Simulation summary

When ScCoRu (space group Cmcm) is calculated with r2SCAN, the atomic volume is 15.0 Å^3/atom.

When MgHg6Se5Te2 (space group R3m) is calculated with PBEsol, the atomic volume is 30.3 Å^3/atom.

We ran r2SCAN+rVV10 on C₆H₁₄N₂O₉ (space group C2/c, No. 15) and found that its atomic volume is 8.7 Å^3/atom.

We ran r2SCAN0+SOC on CsZnP (space group P-6m2) and found that its atomic volume is 28.2 Å^3/atom.

When Li₄Ir₇As₆ (space group Im-3m, No. 229) is calculated with r2SCAN, the atomic volume is 15.0 Å^3/atom.

When Mg₁₅Fe (space group P-6m2, No. 187) is calculated with r2SCAN, the atomic volume is 21.6 Å^3/atom.

We ran r2SCAN+D4 on rocksalt potassium bromide and found that its atomic volume is 35.6 Å^3/atom. Experimentally, KBr (Fm-3m) has a volume of 35.69 Å³/atom (diffraction).

When YMnTe₃ (space group Cmcm, No. 63) is calculated with HSE06+D3, the atomic volume is 26.1 Å^3/atom.

We ran r2SCAN+rVV10 on KPdTe (space group P4/nmm) and found that its atomic volume is 27.6 Å^3/atom.

When Cs₇O₂Br₃ (space group I4/mmm, No. 139) is calculated with r2SCAN+rVV10, the atomic volume is 39.3 Å^3/atom.

We ran HSE06 on Sc₄Li₂AlGa₃ (space group Amm2, No. 38) and found that its atomic volume is 19.5 Å^3/atom.

When La₂RuPdN (space group P4/mmm, No. 123) is calculated with r2SCAN, the atomic volume is 20.9 Å^3/atom.

When CuRh₂Al (space group Fm-3m, No. 225) is calculated with r2SCAN, the atomic volume is 13.0 Å^3/atom.

We ran r2SCAN on Tl₂YbCl₄ (space group I4/mmm, No. 139) and found that its atomic volume is 32.2 Å^3/atom.

We ran MACE-MPA-0+D3(BJ) (machine-learned potential) on KBaHgSb (space group P-43m, No. 215) and found that its atomic volume is 34.8 Å^3/atom.

We ran r2SCAN+rVV10 on Rb₄TeS (space group P4/mmm, No. 123) and found that its atomic volume is 44.1 Å^3/atom.

When Sc₃GeSe₂ (space group C2/m, No. 12) is calculated with r2SCAN, the atomic volume is 20.7 Å^3/atom.

We ran PET-OMat-S (machine-learned potential) on La₃RuSn (space group Pm-3m, No. 221) (at 4 GPa) and found that its atomic volume is 30.2 Å^3/atom.

We ran SevenNet-l3i5 (machine-learned potential) on ZrNbC (space group P-3m1) (at 5 GPa) and found that its atomic volume is 15.6 Å^3/atom.

When Rb2KUBr6 (space group C2/m) is calculated with r2SCAN+U, the atomic volume is 40.9 Å^3/atom.

When CuAgHgSnTe₄ (space group I-4, No. 82) (+1.5% biaxial strain in the (001) plane) is calculated with PBEsol, the atomic volume is 31.7 Å^3/atom.

When Sc₂ZrRu₃ (space group P4/mmm, No. 123) is calculated with r2SCAN, the atomic volume is 16.6 Å^3/atom.

When TaNbCuAl₃ (space group R3m, No. 160) (-1% uniaxial strain along [1-100]) is calculated with HISS, the atomic volume is 14.8 Å^3/atom.

When NiSe₂ (nickel diselenide) (space group C2/m, No. 12) is calculated with r2SCAN, the atomic volume is 18.1 Å^3/atom. Experiment gives NiSe2 (Pa-3) a volume of 17.65 Å³/atom (diffraction).

When Mg₂PbS₃ (space group P-3m1, No. 164) (+1% biaxial strain in the (0001) plane) is calculated with PET-OMAD-S (machine-learned potential), the atomic volume is 20.3 Å^3/atom.

When Ni₄Be₂Zn (space group I4mm, No. 107) is calculated with PBEsol, the atomic volume is 9.7 Å^3/atom.

When Ba₂VN₃ (space group Cmcm, No. 63) is calculated with r2SCAN, the atomic volume is 19.1 Å^3/atom.

When Pb4S6SeTe (space group R3m) is calculated with PBEsol, the atomic volume is 28.6 Å^3/atom.

We ran r2SCAN on TaVSi (space group Pnma, No. 62) and found that its atomic volume is 14.5 Å^3/atom.

We ran r2SCAN on wurtzite cadmium monoxide and found that its atomic volume is 16.2 Å^3/atom. As measured, CdO (Fm-3m) has a volume of 12.94 Å³/atom (diffraction).

We ran PBEsol on ZrNbO₄ (space group R-3m, No. 166) (+2% uniaxial strain along [0001]) and found that its atomic volume is 10.5 Å^3/atom.

When TlTaH₂Cl₈ (space group P-1, No. 2) is calculated with r2SCAN+rVV10, the atomic volume is 25.1 Å^3/atom.